compound, symmetry, system, functional, result, experiment
hexagonal Li₂Pd, P6/mmm, free holes, HSE06 with spin–orbit coupling, Seebeck coefficient at 900 K (doping 1e+18 per cm³) -9 μV/K; Seebeck coefficient at 900 K (doping 1e+19 per cm³) -9 μV/K; Seebeck coefficient at 900 K (doping 1e+20 per cm³) -9 μV/K; Seebeck coefficient at 900 K (doping 1e+21 per cm³) -9 μV/K, -
BaLaCuTe3, P21/m, -, r2SCAN+rVV10, volume 34.7 Å³/atom, BaLaCuTe3 (Pnma): volume = 32.60 Å³/atom (diffraction)
tetragonal CuInTe₂, I-42d, "interstitial Cu, in the growth that favours it most", r2SCAN+rVV10 with HSE06 band edges, formation energy with Fermi level at valence band top (charge +1) 0.70 eV; formation energy with Fermi level at valence band top (charge 0) 1.71 eV; formation energy with Fermi level at valence band top (charge -1) 3.00 eV, -
K2NiF6, Fm-3m, -, HSE, theoretical smallest direct gap 4.761 eV, -